Computed values

We ran HSE06 + spin-orbit coupling on electrons in half-Heusler NbRuSb (space group F-43m) and found that its highest power factor over relaxation time (300 K) is 7.7 ×10¹⁰ W/(m K² s), its highest power factor over relaxation time (600 K) is 31 ×10¹⁰ W/(m K² s) and its highest power factor over relaxation time (900 K) is 65 ×10¹⁰ W/(m K² s). We ran r2SCAN on Al₅P₂AsSb₂ (space group Cm) and found that its volume is 24.2 Å³/atom. We ran r2SCAN on Cs₇Rb₂OTe (space group Cmcm) and found that its energy of formation is -0.60 eV/atom. When BiWO₄F (space group C2/m) is calculated with r2SCAN, the field gradient Vzz (F) is 7.81 ×10²¹ V/m² and the field gradient's asymmetry (F) is 0.22. Measurements on CaSiN2 (Pbca) find an optical gap of 4.16 eV (orthorhombic, approximate value, diffuse reflection spectrum). When alpha-CaSiN₂ is calculated with r²SCAN0, the calculated band gap is 5.85 eV. We ran r²SCAN+rVV10 on NaSc2O2(PO4) (space group P-1) (no spin) and found that its energy of formation is -3.18 eV/atom. We ran r²SCAN shifted to the HSE06 gap on Hg₂CdZnS₄ (space group I4̄2m) and found that its refractive index at long wavelengths is 2.56, its electronic permittivity is 6.58, its refractive index at 589 nm is 2.73, its birefringence at long wavelengths is 0.001, its birefringence at 589 nm is 0.045 and its onset of direct absorption at 1 per μm is 1.40 eV. We ran rVV10 on ScSeF (space group C2/m) (+1.5% biaxial strain in the (001) plane) and found that its lowest optical phonon at the zone centre (negative if imaginary) is 84.21 cm⁻¹. We ran r2SCAN on Pu₂Os₃Si (space group R3̄m) and found that its interband ε2 (3 eV) is 20 and its interband ε2 (5 eV) is 9.7. When a (011̄2)-oriented surface of CaTiO₃ (space group R3̄) is calculated with r2SCAN, the surface energy is 0.95 J/m2. Experiment gives BaYMn2O5 (P4/nmm) an ordered moment of 3.91 μB (for Mn, powder neutron diffraction). When BaYMn₂O₅ (space group P4/nmm) is calculated with HSE06, the sizes of the largest moments within atomic spheres (Mn) is 3.93 μB. When CaPt₄Sn (space group F4̄3m) is calculated with r2SCAN, the states at the Fermi level per eV per atom of its element (Ca 3d) is 0.16, the states at the Fermi level per eV per atom of its element (Pt 5d) is 0.51, the states at the Fermi level per eV per atom of its element (Sn 5s) is 0.025 and the states at the Fermi level per eV per atom of its element (Sn 5p) is 0.72. When Ba₂Ti₃Nb₄O₁₈ (space group P2₁/c) is calculated with r2SCAN, the mean Bader charge (Ba) is 1.69 e, the mean Bader charge (Ti) is 2.35 e, the mean Bader charge (Nb) is 2.85 e and the mean Bader charge (O) is -1.21 e. When W2MnPd9 (space group P4/mmm) is calculated with PBEsol+DMFT, the largest lasting moment of a d shell in the paramagnet is 4.090 μB and the largest instantaneous moment of a d shell is 4.155 μB. When Na₂PbP₄O₁₂ (space group P4/nbm) is calculated with r2SCAN, the electrons per atom (filled shells, Pb 6s) is 1.9, the band centre from the valence band top (filled shells, Pb 6s) is -4.17 eV, the electrons per atom (filled shells, Pb 6p) is 0.8, the band centre from the valence band top (filled shells, Pb 6p) is -4.01 eV, the electrons per atom (filled shells, P 3p) is 1.2 and the band centre from the valence band top (filled shells, P 3p) is -5.81 eV. We ran r²SCAN+rVV10 on C₁₀H₁₀AuClN₂S₂ (space group C2/c) and found that its energy of formation is -0.09 eV/atom. We ran r2SCAN on RhPd2Zn3 (space group P4/mmm) (remark: metallic, and in good metals electrons carry most of the heat) and found that its bulk over shear modulus is 2.88, its longitudinal sound speed is 4.93 km/s, its transverse sound speed is 2.40 km/s, its mean sound speed is 2.70 km/s, its Debye temperature is 336 K and its minimum lattice thermal conductivity is 0.95 W/(m K). We ran r²SCAN+rVV10 on Mn₄FeRu₃Ni₄Ga₄ (space group P4̄3m) (ε_[111] = +1.5%, uniaxial) and found that its density of states within about 0.4 eV of the Fermi level is 0.524 states/eV per atom, its spin polarisation near the Fermi level is 60.80 % and its largest spin moment on one atom is 3.448 μB. When CaCu3Ga2Sb2O12 (space group Pn-3) is calculated with r²SCAN and HSE06, the strongest infrared line is 505 cm-1, the strongest infrared line's intensity is 5012 km/mol, the total infrared intensity is 13729 km/mol and the highest polar longitudinal frequency is 742 cm-1. When Ca2Ru3O8 (space group C2/m) is calculated with r²SCAN and HSE06, the electronic permittivity is 5.39, the ionic permittivity is 9.06, the refractive index is 2.32, the birefringence is 0.681, the reflectance below the gap is 0.158 and the electronic polarisability is 23.6 Å³ per formula unit. When Ca₂NpO₅ (space group Cmcm) is calculated with r2SCAN, the energy of formation is -3.27 eV/atom. We ran r2SCAN on Ca₂CuIn₃ (space group Pmm2) and found that its mean Bader basin volume (Ca) is 14.9 Å³, its mean Bader basin volume (Cu) is 23.2 Å³ and its mean Bader basin volume (In) is 31.9 Å³. We ran r²SCAN+rVV10 on CsNa₂TeCl (space group Cmcm) and found that its mean electron mass is 0.30 m_e. We ran r²SCAN+U+rVV10 shifted to the HSE06 gap on Cs₂BaMnBr₆ (space group Fm3̄m) and found that its onset of direct absorption at 10 per μm is 5.69 eV, its direct absorption at 589 nm is 0.00 per μm and its efficiency of an ideal solar cell 0.5 μm thick by direct absorption is 0.0 %. We ran r²SCAN with HSE06 band edges on N on O's site in YBiO3 (space group Pnma) (site 8d at 0.18 0.57 0.66, in the growth that favours it most) and found that its formation energy with Fermi level at valence band top (charge +3) is 2.10 eV, its formation energy with Fermi level at valence band top (charge +2) is 2.44 eV, its formation energy with Fermi level at valence band top (charge 0) is 3.82 eV and its formation energy with Fermi level at valence band top (charge -1) is 4.62 eV. In experiments on the interface of CdS with InP, the conduction band offset is 0.56 eV (in size, p-InP on N-CdS, C-V intercept). When cubic InP(100)/cubic CdS(100), lattice match 2 is calculated with HSE06 (remark: this method missed its lab check), the conduction offset (film less substrate) is -0.07 eV. We ran EAM (force field) on Fe8Co3Pt2Ni3 (space group Amm2) (+0.8% biaxial strain in the (100) plane) and found that its energy relative to the unstrained cell is 1.170 meV/atom and its mean in-plane stress, positive in tension is 2.012 GPa. We ran r2SCAN on NaSr₃BiO₆ (space group R3̄c) (at 600 kelvin) and found that its lattice thermal conductivity within one 100 nm grain (a) is 1.6 W/(m K), its lattice thermal conductivity within one 100 nm grain (b) is 1.6 W/(m K) and its lattice thermal conductivity within one 100 nm grain (c) is 1.8 W/(m K). We ran r2SCAN on FrLiCdO2 (space group C2/m) and found that its field gradient Vzz (Cd) is 12.7 ×10²¹ V/m² and its field gradient's asymmetry (Cd) is 0.14. We ran r2SCAN on BaSm2Sc2O7 (space group P42/mnm) (remark: 4f levels left out) and found that its energy above hull is 0.0 meV/atom and its density is 6.32 g/cm³. We ran r²SCAN+rVV10 on BaCa₂MgSe₄ (space group Cmcm) and found that its energy of formation is -2.09 eV/atom. When TiPd₄Au₂ (space group C2/m) is calculated with r2SCAN, the colour CIELAB (L*) is 86, the colour CIELAB (a*) is -3, the colour CIELAB (b*) is 2 and the colour CIELAB (C*) is 3.